{"compound": "amorphous Al56K26Y18 oxide", "method": "r2SCAN+rVV10", "remark": "a learned potential made the glass", "density [g/cm³]": 3.078, "Young's modulus [GPa]": 70.298, "mean coordination of the cations": 5.177, "mean bond length [Å]": 2.256, "formation energy [eV/atom]": -3.111}
{"compound": "Zn2BaSi2O7", "space_group": "Cmcm, No. 63", "method": "HSE06", "theoretical band gap [eV]": 5.3}
{"compound": "C11H9ClO4", "space_group": "P21", "method": "r2SCAN+rVV10", "mean electron mass [m_e]": 7.70}
{"compound": "AlGa7Te2Se6", "space_group": "P3m1, No. 156", "system": "Cl_Se center (site 5 of 6), sublattice concentration 1/18", "method": "rVV10", "theoretical gap between filled and empty levels [eV]": 0.000}
{"compound": "VPd6Ga", "space_group": "P4/mmm", "method": "r2SCAN", "largest spin moment within a sphere [μB]": 1.58}
{"compound": "C13H6F3I2N", "space_group": "P2_12_12_1, No. 19", "system": "pressurized to 6 GPa", "method": "HSE06+D3", "theoretical smallest direct gap [eV]": 2.504, "hole mass (harmonic mean over directions) [m_e]": 1.138}
{"compound": "Ta6Si5", "space_group": "Ibam, No. 72", "method": "r2SCAN", "volume [Å³/atom]": 15}
{"compound": "Mg4Th2Na2KP4N2Cl", "space_group": "I4/mmm, No. 139", "method": "r2SCAN+rVV10", "net moment [μB/atom]": 0.0}
{"compound": "iron(II) thiocyanate (Fe(SCN)2)", "space_group": "C2/m, No. 12", "method": "r2SCAN+rVV10", "exfoliation energy [meV/Å²]": 14.6, "exfoliation energy [meV/atom]": 41, "layer ionisation energy [eV]": 5.21, "layer electron affinity [eV]": 4.40}
{"compound": "alpha-Cu3V2O8", "space_group": "P-1", "method": "r2SCANh", "band gap by r2SCANh [eV]": 2.51, "excess of the least direct gap over the band gap by r2SCANh [eV]": 0.01, "measured": "band gap 2.18 eV (powder, diffuse reflectance)"}
{"compound": "ScPtBiO6", "space_group": "P4_2nm, No. 102", "method": "r2SCAN", "rms displacement at 298 K (O, c) [Å]": 0.067, "rms displacement at 298 K (O, perpendicular to c) [Å]": 0.092}
{"compound": "CdMg2OTe2", "space_group": "C222", "method": "r2SCAN", "volume [Å³/atom]": 23}
{"compound": "Al3ZnPd2", "space_group": "P4/mmm, No. 123", "method": "r2SCAN", "volume [Å³/atom]": 14}
{"compound": "ZnKSb", "space_group": "P-6m2, No. 187", "method": "r2SCAN+rVV10", "mean electron mass [m_e]": 0.47}
{"compound": "PbBi3S6", "space_group": "Cmc21", "system": "(130) surface", "method": "r2SCAN+rVV10", "work function [eV]": 5.6}
{"compound": "Cd4SSe2Te", "space_group": "P4/mmm", "system": "at 3 GPa", "method": "PBEsol", "density of states within about 0.2 eV of the Fermi level [states/eV per atom]": 0.191}
{"compound": "CdCaSi2O6", "space_group": "P4/mmm, No. 123", "system": "SL with (m, n) = (2, 2)", "method": "RS-DDH", "theoretical band gap [eV]": 4.3}
{"compound": "CuRaKF6", "space_group": "P312, No. 149", "method": "r2SCAN", "electron density of states mass [m_e]": 45, "effective density of conduction states at 300 K [per cm³]": 7.6e+21, "distance to the next conduction band of its spin [eV]": 0.00, "hole density of states mass [m_e]": 40, "effective density of valence states at 300 K [per cm³]": 6.4e+21, "distance to the next valence band of its spin [eV]": 0.00}
{"compound": "PdMnTeO6", "space_group": "P-31c, No. 163", "system": "at T = 600 K", "method": "r2SCAN+U", "cubic forces at classical thermal displacements percent of harmonic": 19, "four phonon percent of heat carrying phonons scattering": 9, "tunnelling percent of conductivity": 6}
{"compound": "Pt5ScGe", "space_group": "P4/mmm, No. 123", "method": "r2SCAN", "reflectance (450 nm) [%]": 65, "reflectance (550 nm) [%]": 60, "reflectance (633 nm) [%]": 60, "reflectance (650 nm) [%]": 60}
{"compound": "orthorhombic Sr2Ge(100) covered by orthorhombic BeSiN2(010)", "method": "r2SCAN+rVV10 with HSE06 band edges", "valence offset (film less substrate) [eV]": -3.32, "conduction offset (film less substrate) [eV]": 2.40}
{"compound": "lithium triniobate (LiNb3O8)", "space_group": "P2_1/c, No. 14", "method": "r2SCANh", "theoretical least direct gap [eV]": 4.53, "theoretical band gap with spin-orbit coupling [eV]": 4.48, "density [g/cm³]": 5.03, "energy above competing phases [meV/atom]": -14, "measured": "band gap 3.71 eV (powder, diffuse reflectance)"}
{"compound": "dolomite (calcium magnesium carbonate)", "system": "F_O center", "method": "r2SCAN with HSE06 band edges", "zero phonon line (hole capture at charge 0) [eV]": 3.84, "relaxation energy (hole capture at charge 0) [eV]": 2.68, "mean phonon energy (hole capture at charge 0) [meV]": 70, "lower bound on the Huang Rhys factor (hole capture at charge 0)": 38.3, "classical barrier to nonradiative capture (hole capture at charge 0) [eV]": 0.13, "emission peak if radiative (hole capture at charge 0) [eV]": 1.17}
{"compound": "Heusler Co2MnSi", "space_group": "Fm-3m", "method": "r2SCAN", "mean linear thermal expansion at 300 K [ppm/K]": 8.2, "mean linear thermal expansion from 300 to 1000 K [ppm/K]": 9.2, "fully quasi harmonic thermal expansion at 300 K [ppm/K]": 8.6, "electrons part of thermal expansion [ppm/K]": 0.1, "mean Gruneisen parameter at 300 K": 1.71, "thermal pressure at 300 K [MPa/K]": 5.7}
{"compound": "Lu2ZnS4", "space_group": "Pnma", "method": "r2SCAN", "energy above hull [meV/atom]": 12, "cohesive energy [eV/atom]": 5.06, "density [g/cm³]": 5.68}
{"compound": "NaBeSb", "space_group": "P63/mmc", "system": "at 300 K", "method": "r2SCAN", "median free path (heat carriers) [nm]": 34, "median speed (heat carriers) [km/s]": 2.6, "median lifetime (heat carriers) [ps]": 12}
{"compound": "NiPdCo2", "space_group": "P-6m2, No. 187", "method": "SevenNet-0 (machine-learned potential)", "shear modulus (Hill average) [GPa]": 63.11, "Young's modulus (Hill average) [GPa]": 173.9, "elastic constant C11 [GPa]": 349.1, "elastic constant C12 [GPa]": 229.6, "elastic constant C13 [GPa]": 137.9, "elastic constant C33 [GPa]": 419.0}
{"compound": "cesium hexafluorobromate (CsBrF6)", "space_group": "R-3m, No. 166", "system": "uniaxial strain ∥ [0001]: +1.5%", "method": "HSE06", "theoretical band gap [eV]": 5.3}
{"compound": "Rh2RuLaB", "space_group": "P4/mmm, No. 123", "method": "r2SCAN", "quadrupole coupling size (B) [MHz]": 0.208, "highest NQR line (B) [MHz]": 0.104}
{"compound": "C16H10F2N2", "space_group": "P21/c", "method": "r2SCAN+rVV10 shifted to the HSE06 gap", "onset of direct absorption at 1 per μm [eV]": 3.66, "theoretical onset above band gap [eV]": 0.39, "onset of direct absorption at 10 per μm [eV]": 3.66, "direct absorption at 589 nm [per μm]": 0.00, "efficiency of an ideal solar cell 0.5 μm thick by direct absorption [%]": 0.6}
{"compound": "FeTlRbCl4", "space_group": "P-1, No. 2", "method": "r2SCAN+U+rVV10", "nearest neighbours (Fe–Cl) [Å]": 2.28, "nearest neighbours (Tl–Cl) [Å]": 3.16, "nearest neighbours (Rb–Cl) [Å]": 3.21}
{"compound": "Li2BeGeSe4", "space_group": "I-4", "system": "on the lattice of Li2BeSiSe4", "method": "PBEsol", "lowest optical phonon at the zone centre (negative if imaginary) [cm⁻¹]": 69.03, "mean electronic relative permittivity": 6.318, "long-wavelength refractive index (mean over directions)": 2.514, "birefringence (extraordinary less ordinary index)": 0.090}